| Crystal | Space group | Case | lab value | Method | Result |
|---|---|---|---|---|---|
| trigonal Na2HgSe2 | P3m1, no. 156 | - | - | r2SCAN+rVV10 | volume per atom 24.6 Å3/atom |
| InN | - | -1.6% biaxial strain in the (0001) plane | unstrained InN (P63mc): volume = 15.39 Å³/atom (diffraction) | DFT (PBE) | volume per atom 16.0 Å3/atom |
| orthorhombic Ca3Al4Si4 | Immm, no. 71 | - | - | r2SCAN meta-GGA | formation enthalpy -0.27 eV per atom |
| GeTa4Te4 | Ibam | - | - | DFT (PBE) | calculated E_gap 0.00 eV |